Simulation summary

* BiCdO$_{2}$I in Cmc2$_{1}$: r²SCAN+rVV10 average volume per atom 22 Å^3/atom
* TiIrP in P6$_{3}$mc: r2SCAN average volume per atom 15 Å^3/atom
* Co2OF3 in Imma: r²SCAN+U average volume per atom 11 Å^3/atom
* K$_{3}$Ag$_{2}$Cu$_{2}$O$_{8}$ in P$\bar{1}$: r2SCAN average volume per atom 16 Å^3/atom
* RaAc$_{2}$AgO$_{5}$ in P4/mbm: r2SCAN average volume per atom 18 Å^3/atom
* Ta$_{3}$Mo in Fm$\bar{3}$m: PET-OMAD-S (machine-learned potential) average volume per atom 17 Å^3/atom
* BaMg$_{2}$O$_{3}$ in Immm: r2SCAN average volume per atom 13 Å^3/atom
* CsSnI$_{3}$ (caesium tin iodide) in Pnma: r2SCAN average volume per atom 47 Å^3/atom; vs lab value: volume 43.59 Å³/atom (300 K, diffraction)
* Sr3MgGe2O8 in P21/c: r2SCAN average volume per atom 14 Å^3/atom
* Cu4O4F in C2/c: r2SCAN average volume per atom 11 Å^3/atom
* δ-AuSn in P6$_{3}$/mmc, at 4 GPa: PBEsol+D3(BJ) average volume per atom 21 Å^3/atom; vs lab value: AuSn (P63/mmc) at ambient pressure: volume 22.35 Å³/atom (diffraction)
* LiSi$_{8}$ in Pmm2: r2SCAN average volume per atom 18 Å^3/atom